First-principles data

HSE06 predicts that CaCu2SiS4 (space group I-42m) (+0.8% uniaxial strain along [100]) has a volume per atom of 20.0 Å3/atom.
LDA gives ordered Sn0.5Ge2.5N4 (space group F-43m) a volume per atom of 10.2 Å3/atom.
r2SCAN predicts that Ba2RbSbO5 (space group Immm) has a volume per atom of 17.8 Å3/atom.
LDA predicts that O (space group Cmme) has a volume per atom of 10.9 Å3/atom.
r2SCAN gives In2S3 (space group R-3c) (+0.5% uniaxial strain along [11-20]) a volume per atom of 22.3 Å3/atom. Measurements on unstrained In2S3 (R-3c) find a volume of 21.83 Å³/atom (diffraction).
r2SCAN gives Mn3Ti (space group Cm) a volume per atom of 14.1 Å3/atom.
r2SCAN predicts that BaGe3 (space group P6_3/mmc) has a volume per atom of 26.1 Å3/atom.
WC gives MgZn3Se4 (space group P-43m) a volume per atom of 24.0 Å3/atom.
r2SCAN+rVV10 predicts that BiSr2S4 (space group Pbam) has a volume per atom of 26.3 Å3/atom.
r2SCAN+rVV10 predicts that CeTl2S3 (space group C2/m) has a volume per atom of 27.5 Å3/atom.
PET-MAD-S 1.6 (machine-learned potential) gives Ga3AlAu2Cu2Ta16 (space group I422) (at a pressure of 1.5 GPa) a volume per atom of 16.8 Å3/atom.
AM05 predicts that Al2BeO4 (space group Pnma) has a volume per atom of 8.2 Å3/atom. Experiment gives Al2BeO4 (Pnma) a volume of 8.14 Å³/atom (diffraction).
r2SCAN gives In4ZnAs4S (space group R3m) a volume per atom of 26.9 Å3/atom.
SCAN+rVV10 predicts that Au2RaI6 (space group I4/mmm) (remark: doubtful: the cell's symmetry or starting geometry may have kept it from a lower structure) has a volume per atom of 37.5 Å3/atom.
r2SCAN+D3(BJ)-ATM+SOC gives W4Nb2C3N3 (space group P3m1) a volume per atom of 10.5 Å3/atom.
r2SCAN gives Ga6InMg5 (space group Immm) a volume per atom of 19.0 Å3/atom.